## Li3As (space group P63/mmc)
r2SCANh results
calculated minimum direct band gap: 2.83 eV
density: 2.50 g/cm3
experiment: density 2.42 g/cm³ (Na3As type)

## POBr3 (space group Pnma)
r2SCAN+D4 results
density: 3.39 g/cm3
experiment: POBr3 (phase not stated): density 3.428 g/cm³ (90 K)

## Cr2EuAs2 (space group I4/mmm)
r2SCAN meta-GGA results
E_f: -0.7 eV per atom

## Pt3Rh6Ca2B6 (space group P6/mmm)
r2SCAN meta-GGA results
volume: 14 Å³ per atom

## T2-W5SiB2
r2SCAN, from the Fermi surface results
average plasma frequency: 5.02 eV

## Mo2AlLi3O6 (space group C2/m)
r2SCAN+U results
density: 4.95 g/cm3

## rock-salt BaS (space group Fm-3m)
HSEsol results
E_f: -2.3 eV per atom
experiment: formation enthalpy -465 kJ/mol, or -2.41 eV/atom (293 K)

## MgRb2F4 (space group Fd-3m)
r2SCAN meta-GGA results
εp of occupied Rb states: -7.11 eV

## B1 BaSe, (001) in-plane biaxial strain of +1%
DFT (PBE) results
calculated energy band gap: 2.2 eV
experiment: unstrained BaSe (Fm-3m): band gap 3.58 eV

## IrLa2Ge2 (space group Cmcm), (010) surface plane
r2SCAN+rVV10 results
specific surface energy: 0.7 J m-2

## Hg2Cd3S4Cl2 (space group Cm)
a fit to the RPA's screening (on r2SCAN's bands) results
inverse screening length: 1.20 Å⁻¹

## MnReZr (space group Imma)
r2SCAN meta-GGA results
volume: 16 Å³ per atom

## VTiSiGe (space group Cmm2)
DFT (PBEsol) results
calculated energy band gap: 0.0 eV

## LaWRu4Ge3 (space group I4mm)
r2SCAN meta-GGA results
density: 10.43 g/cm3
cohesive energy Ec: 5.89 eV per atom
N(EF): 0.309 per eV per atom

## delafossite GaCuO2 (space group R-3m)
DFT-LDA results
remark: doubtful: it includes the strain energy of another functional's geometry
E_f: -1.5 eV per atom

## MoWS2Te2 (space group P-6m2), molybdenum-site rhenium (Re_{Mo}), at a (0001) biaxial strain of -1.6% (ordered structure's axes), site fraction 1/4
r2SCAN+rVV10 results
remark: doubtful
net spin magnetic moment per cell: 0.250 Bohr magnetons
largest local spin magnetic moment μ_spin: 0.116 Bohr magnetons

## ZrPbLi2F8 (space group I-4)
r2SCAN meta-GGA results
density: 5.15 g/cm3
energy above the convex hull of competing phases: 11 meV per atom
cohesive energy Ec: 4.96 eV per atom

## Sn2LaKO6 (space group Pmn2_1)
DD-r2SCANH with spin-orbit coupling results
calculated energy band gap: 4.5 eV

## CsZnSb (space group P63/mmc)
r2SCAN meta-GGA results
E_f: -0.5 eV per atom

## Hg4Nb2Ta8C5 (space group P-3m1), face: (0 1 6)
r2SCAN meta-GGA results
mean surface energy of the equilibrium morphology: 0.64 J m-2
surface area fraction of the dominant form on the equilibrium crystal shape: 78 %
equilibrium crystal shape (ECS) flatness: 7.28
crystal elongation from the Wulff construction: 1
equilibrium crystal shape (ECS) sphericity Ψ: 0.50
E_f of a 5 nm nanoparticle: -0.359 eV per atom

## V5Ni2S10 (space group C2/m), double counting: fixed, kelvin: 600
PBEsol+DMFT at 600 K with a fixed double counting, paramagnetic results
gap in the paramagnetic DMFT spectral function: 0.0 eV
DMFT mass enhancement: 2.1
DMFT-calculated electronic heat capacity coefficient per f.u.: 106.9 mJ/(mol K²)
maximum persistent local moment μ_loc (one Cartesian component, paramagnetic DMFT): 1.0 Bohr magnetons
maximum instantaneous local moment along a single axis (DMFT): 2.05 Bohr magnetons

## NiCoTi4 (space group P4/mmm)
r2SCAN meta-GGA results
largest local moment: 1.23 Bohr magnetons
μ0M: 0.09 T
spin polarization ratio at the Fermi energy (absolute value): 5 %
energy advantage of parallel spin alignment over the best alternative arrangement: 2 meV per magnetic atom

## YGa (space group Cmcm)
r2SCAN meta-GGA results
density: 5.51 g/cm3
cohesive energy Ec: 4.24 eV per atom
N(EF): 0.53 per eV per atom

## PdY5Te4 (space group Cmcm)
r2SCAN meta-GGA results
volume: 28 Å³ per atom

## PdYb (space group Pm-3m)
PBEsol, at 300 K with vibrations results
V(300 K) from PBEsol including phonons: 20.43 Å³ per atom
experiment: volume 20.48 Å³/atom (diffraction)

## W7Mo2Ge (space group P-4m2)
r2SCAN meta-GGA results
E_f: 0.1 eV per atom

## Sn5Sb2Te8 (space group I4/mmm)
HSE06 hybrid DFT results
calculated energy band gap: 0.0 eV

## Na2EuYb2 (space group P-3m1)
r2SCAN+rVV10 results
remark: the magnetic order is undecided
net spin moment: 0.0 μB/atom

## B1 CaS
PBE+D3(BJ) results
volume: 22 Å³ per atom
experiment: volume 23.03 Å³/atom (diffraction)

## Re5V3 (space group Cmmm)
DFT (PBE) results
net spin moment: 0.0 μB/atom

## NiFe2NbO6 (space group R3)
r2SCAN meta-GGA results
density: 5.68 g/cm3
cohesive energy Ec: 5.68 eV per atom

## PtMg6O8 (space group Cmmm)
r2SCAN meta-GGA results
volume: 10 Å³ per atom